DFT results

ScBC₃ (Pbam)
functional: GGA-PBE
E_form: -0.27 eV atom⁻¹

VMnRuGe (F-43m)
functional: r²SCAN
crystallographic density Dx: 9.27 g/cc
cohesive energy: 4.81 eV atom⁻¹
density of states at the Fermi level: 0.14 per eV per atom

TiGeSi (Fdd2)
functional: GGA-PBEsol
EPC constant λ: 0.284
electron mean free path (EMFP) at 300 K: 11.38 nm

B-doped diamond (C) with a dopant concentration of 10^20.35 cm⁻³, annealed at 700 °C after growth at 1700 °C and a hydrogen pressure of 10^−1 bar
functional: HSE (25% exact exchange, 33% in cubic BN) defect energies in mass action
remark: hydrogen from H2 or its compound with the anion, whichever gives it the lower chemical potential
log₁₀(p/cm⁻³): 19.70
log10 of the solid solubility limit in atoms/cm³: 19.82
supersaturation in energy terms: 0.476 eV

HfZrCo₄ (F4̄3m), double counting: fixed, kelvin: 600
functional: PBEsol+DMFT at 600 K with a fixed double counting, paramagnetic
DMFT-calculated electronic gap of the paramagnet: 0.0 eV
DMFT mass renormalization: 1.5
DMFT Sommerfeld coefficient per mole of formula units: 30.0 mJ/(mol K²)
largest long-time local moment (z component, paramagnetic DMFT): 0.3 Bohr magnetons
largest instantaneous local magnetic moment along one axis from DMFT: 1.49 Bohr magnetons

Na₂Fe₃SbO₈ (P4₃32)
functional: r2SCAN+U
crystallographic density Dx: 4.57 g/cc
energy relative to the most stable decomposition products: 60 meV/atom

LiLuS₂ (R3̄m)
functional: r²SCAN
G: 35 GPa
E-modulus: 87 GPa

(H₃O)PbI₃ (R3)
functional: GGA-PBE
net magnetization: 0.00 μ_B/atom

KFe₃GeO₇ (P3)
functional: r²SCAN
largest local moment: 3.85 Bohr magnetons
magnetization: 0.37 T
FM stabilisation energy against the most favourable competing order: -291 meV per magnetic atom

NbOCl2 (C2)
functional: vdW-DF-cx, at 0 K, by one route
spontaneous electric polarisation (Ps): 22.9 μC cm⁻²

Li₃Be₂I₇ (C2)
functional: r2SCAN+rVV10
net magnetization: 0.00 μ_B/atom

Na₂Cr₂O₇ (P3̄1m)
functional: GGA-PBE
E_form: -1.89 eV atom⁻¹
measured: Na2Cr2O7 (P-1): formation enthalpy -1978.6 kJ/mol (298 K)

TlBSe₃ (Cc)
functional: r2SCAN+rVV10
crystallographic density Dx: 6.25 g/cc
energy relative to the most stable decomposition products: -2 meV/atom
cohesive energy: 3.64 eV atom⁻¹

B1 NaCl
functional: r²SCAN
atomic volume: 21.9 A^3/atom
measured: volume 22.43 Å³/atom (diffraction)

CrWMo₂O₆ (R3)
functional: r2SCAN+U
atomic volume: 11.4 A^3/atom

TaMoW2 (P4/mmm)
functional: GGA-PBEsol
intrinsic resistivity at 300 K: 4.0 μΩ cm